Computed values

Q: What does r²SCAN+rVV10 give for amorphous Hf₀.₅₃La₀.₃₈Zr₀.₀₉OxNy (N/(N+O) = 0.36) (remark: a learned potential made the glass)?
A: The vibrational entropy at 300 K is 2.77 k_B per atom and the zero-point energy is 60.4 meV/atom.

Task: estimate the DFT-r2SCAN result for ZrGaSn (Cmcm).
Answer: energy above hull 57 meV/atom, cohesive energy 4.41 eV/atom, states at Fermi level 0.47 per eV per atom, unenhanced Sommerfeld coefficient 3.30 mJ/(mol K²), density 7.50 g/cm³ and formation energy with spin-orbit coupling -0.482 eV/atom

Q: What does DFT-r2SCAN give for strontium nickel arsenide (SrNi₅As₃) (Cmcm, orthorhombic)?
A: The energy above hull is 0.0 meV/atom, the cohesive energy is 4.29 eV/atom, the states at Fermi level is 0.51 per eV per atom, the unenhanced Sommerfeld coefficient is 10.89 mJ/(mol K²) and the density is 7.50 g/cm³.
Experiment gives it a Sommerfeld coefficient of 16.11 mJ/(mol K²) (at low temperatures, from the heat capacity, on a single crystal).

Q: What does DFT-r2SCAN give for intermetallic Ca₂₈Ga₁₁ (Imm2, orthorhombic)?
A: The energy above hull is 0.0 meV/atom, the cohesive energy is 2.66 eV/atom, the states at Fermi level is 0.16 per eV per atom, the unenhanced Sommerfeld coefficient is 15.2 mJ/(mol K²) and the density is 2.62 g/cm³.

Q: What does DFT-r2SCAN give for gold indium sulfide (AuInS₂) (P6₃/mmc, hexagonal)?
A: The isochoric heat capacity (50 K) is 35.2 J/(mol K), the isochoric heat capacity (100 K) is 59.2 J/(mol K), the isochoric heat capacity (200 K) is 83.2 J/(mol K), the isochoric heat capacity (298 K) is 91.2 J/(mol K), the isochoric heat capacity (600 K) is 97.6 J/(mol K) and the isochoric heat capacity (1000 K) is 98.8 J/(mol K).

Q: What does r²SCAN+rVV10 give for BaSeS₂ (P4̄2₁m, tetragonal)?
A: The vibrational entropy (50 K) is 19.2 J/(mol K), the vibrational entropy (100 K) is 54.4 J/(mol K), the vibrational entropy (200 K) is 107.6 J/(mol K), the vibrational entropy (298 K) is 143.6 J/(mol K), the vibrational entropy (600 K) is 210.8 J/(mol K) and the vibrational entropy (1000 K) is 261.2 J/(mol K).

Q: What does DFT-r2SCAN give for intermetallic Cr₂Mn (Cmcm, orthorhombic)?
A: The energy above hull is 23 meV/atom, the cohesive energy is 3.38 eV/atom, the states at Fermi level is 0.37 per eV per atom, the unenhanced Sommerfeld coefficient is 2.58 mJ/(mol K²) and the density is 6.35 g/cm³.

Task: estimate the DFT-r2SCAN result for ytterbium palladium phosphide (YbPdP) (I4₁md, tetragonal).
Answer: energy above hull 20 meV/atom, cohesive energy 4.39 eV/atom, states at Fermi level 1.14 per eV per atom, unenhanced Sommerfeld coefficient 8.10 mJ/(mol K²), density 9.00 g/cm³ and formation energy with spin-orbit coupling -1.236 eV/atom

Task: estimate the DFT-r2SCAN result for Th6Mn23-type Zr₆Fe₂₃.
Answer: energy above hull 5 meV/atom, cohesive energy 5.01 eV/atom, states at Fermi level 0.58 per eV per atom, unenhanced Sommerfeld coefficient 39.7 mJ/(mol K²) and density 7.50 g/cm³

Task: estimate the DFT-r2SCAN result for intermetallic Ti₈PdZn₃ (P4/mmm, tetragonal).
Answer: energy above hull 0.0 meV/atom, cohesive energy 4.08 eV/atom, states at Fermi level 0.78 per eV per atom, unenhanced Sommerfeld coefficient 22.2 mJ/(mol K²) and density 5.91 g/cm³

Task: estimate the DFT-r2SCAN result for lanthanum gold silicide (La₃Au₃Si₂) (Cmcm, orthorhombic).
Answer: energy above hull 71 meV/atom, cohesive energy 4.78 eV/atom, states at Fermi level 0.49 per eV per atom, unenhanced Sommerfeld coefficient 9.28 mJ/(mol K²), density 8.92 g/cm³ and formation energy with spin-orbit coupling -0.885 eV/atom

Q: What does PBEsol+DMFT give for iron vanadium indium nitride (FeV₂InN) (P4/mmm, tetragonal) (lattice fixed to that of FeCo₂InN)?
A: The electronic heat capacity coefficient γ is 25.355 mJ/(mol K²).

Task: estimate the r²SCAN+U result for europium plutonium molybdenum oxide (Eu₂PuMoO₆) (C2/m, monoclinic).
Answer: states at Fermi level 0.96 per eV per atom, unenhanced Sommerfeld coefficient 22.7 mJ/(mol K²), density 8.65 g/cm³, formation energy with spin-orbit coupling -3.064 eV/atom and states at Fermi level with spin-orbit coupling 1.03 per eV per atom

Task: estimate the DFT-r2SCAN result for NiAs-type titanium arsenide (TiAs) (P6₃/mmc, hexagonal).
Answer: energy above hull 7 meV/atom, cohesive energy 4.83 eV/atom, states at Fermi level 0.80 per eV per atom, unenhanced Sommerfeld coefficient 3.76 mJ/(mol K²) and density 5.78 g/cm³

Q: What does PET-OMAD-S (machine-learned potential) give for yttrium aluminum nitride (Y₃AlN) (Pm3̄m, cubic)?
A: The lowest optical phonon at the zone centre (negative if imaginary) is 135.6 cm⁻¹, the mean linear thermal expansion coefficient at 300 K is 8.933 10⁻⁶/K, the mean Grüneisen parameter at 300 K is 1.338, the heat capacity at constant pressure at 300 K is 113.90 J/(mol K) and the entropy at 298.15 K is 147.05 J/(mol K).

Q: What does DFT-r2SCAN give for MgTaB4 (P6/mmm)?
A: The energy above hull is 36 meV/atom, the cohesive energy is 6.25 eV/atom, the states at Fermi level is 0.28 per eV per atom, the unenhanced Sommerfeld coefficient is 3.96 mJ/(mol K²), the density is 7.35 g/cm³ and the formation energy with spin-orbit coupling is -0.505 eV/atom.